Simulation summary

Task: estimate the LAK result for α-iron tetraphosphide in P2<sub>1</sub>/c.
Answer: a 4.672 Å, b-axis length 13.772 Å, c 7.079 Å and β 101.51 degrees

Task: estimate the revPBE result for Ca12Al14O33 in I-4.
Answer: a 12.204 Å and c 12.098 Å

Q: What does DFT (r2SCAN) give for SrNi<sub>2</sub>Ge in P6<sub>3</sub>/mmc?
A: The a is 4.097 Å and the c is 10.47 Å.

Task: estimate the DFT (r2SCAN) result for cubic SrF2 in Fm-3m.
Answer: a 5.797 Å, crystal density 4.284 g/cm³, mean distance to the closest neighbouring atom 2.510 Å and average distance from F to its 4 nearest neighbors 2.510 Å
In the lab, SrF2 (Fm-3m) shows a = 5.782 Å (C1 (fluorite or antifluorite type)) and a density of 4.24 g/cm³ (theoretical full density).

Task: estimate the DFT (r2SCAN) result for TaNb<sub>5</sub>S<sub>6</sub> in P-31m (+2% biaxial strain parallel to (0001)).
Answer: a 5.810 Å, c 6.542 Å, crystal density 7.276 g/cm³, mean distance to the closest neighbouring atom 2.529 Å, minimum first-shell distance around Nb 2.532 Å and longest Nb bond length in the first coordination shell 2.543 Å

Q: What does HSEsol give for ReB4 in P63/mmc?
A: The a is 2.901 Å and the c is 10.740 Å.
Experiment gives ReB4 (P63/mmc) a = 2.93, c = 10.815 Å (hexagonal, puckered boron layers linked by B2 dumbbells, 300 K, synchrotron powder XRD).

Task: estimate the DFT (r2SCAN) result for a freestanding sheet of CaFAt.
Answer: a 4.065 Å and thickness d from the bottommost to the topmost atom 5.997 Å

Task: estimate the DFT (r2SCAN) result for Al2Te3 in Cc (at 2 GPa).
Answer: a 7.183 Å, b-axis length 12.54 Å, c 7.165 Å, crystal density 4.746 g/cm³, mean distance to the closest neighbouring atom 2.579 Å and minimum first-shell distance around Al 2.534 Å
In experiments on Al2Te3 (hexagonal, P63mc) at ambient pressure, the density is 4.5 g/cm³.

Q: What does DFT-PBEsol give for manganese in P6/mmm?
A: The a is 3.851 Å, the c is 2.426 Å, the crystal density is 8.786 g/cm³, the mean distance to the closest neighbouring atom is 2.291 Å and the average distance from Mn to its 11 nearest neighbors is 2.457 Å.
Experiment gives Mn (cubic (complex), I-43m) a density of 7.44 g/cm³ (295 K).

Task: estimate the hybrid DFT (HSE06) result for Pb2Mg2SSe3 in P4mm (at 3 GPa).
Answer: a 4.076 Å, c 11.29 Å, crystal density 6.479 g/cm³, mean distance to the closest neighbouring atom 2.653 Å, minimum first-shell distance around S 2.515 Å and longest S bond length in the first coordination shell 2.515 Å

Q: What does DFT (r2SCAN) give for MgIn<sub>2</sub>Se<sub>2</sub>Te<sub>2</sub> in C2?
A: The a is 8.589 Å, the b-axis length is 12.00 Å, the c is 6.113 Å, the crystal density is 4.854 g/cm³, the mean distance to the closest neighbouring atom is 2.662 Å and the β (conventional cell) is 133.6 degrees.

Task: estimate the hybrid DFT (HSE06) result for InSb<sub>2</sub>Se<sub>4</sub>Br in C2/m.
Answer: a 21.270 Å, b-axis length 4.005 Å, c 12.303 Å and β 119.61 degrees
In experiments on it, a = 20.772, b = 4.002, c = 11.939 Å (293 K, X-ray diffraction, on the paper's own axes).

Task: estimate the r²SCAN+D3(BJ) result for S substituting for Se (site 2 of 10) in WMo4Se10 in Cm (1 in 20).
Answer: a 13.12 Å, b-axis length 3.297 Å, c 14.82 Å, average distance from the dopant site to its 3 nearest neighbors 2.403 Å and atomic volume change ΔΩ/Ω<sub>0</sub> -0.558 %

Q: What does HSE06+D3 give for GaCl<sub>2</sub>I in C2/m (under 4.5 GPa)?
A: The a is 11.10 Å, the b-axis length is 6.690 Å, the c is 6.938 Å, the crystal density is 4.132 g/cm³, the mean distance to the closest neighbouring atom is 2.239 Å and the minimum first-shell distance around I is 2.443 Å.

Q: What does PBE0 give for B1 praseodymium arsenide?
A: The a is 6.082 Å.
Measurements on it find a = 6.01 Å (NaCl type, 298 K).

Task: estimate the r²SCAN+D3(BJ) result for crystalline borazine (BNH<sub>2</sub>).
Answer: a 5.250 Å, c 15.93 Å, crystal density 1.218 g/cm³, mean distance to the closest neighbouring atom 1.101 Å, minimum first-shell distance around H 1.008 Å and longest H bond length in the first coordination shell 1.194 Å
In experiments on it, a = 5.428, c = 16.279 Å (tetragonal, 115 K) and the density is 1.115 g/cm³ (tetragonal, 115 K, calculated from lattice parameters).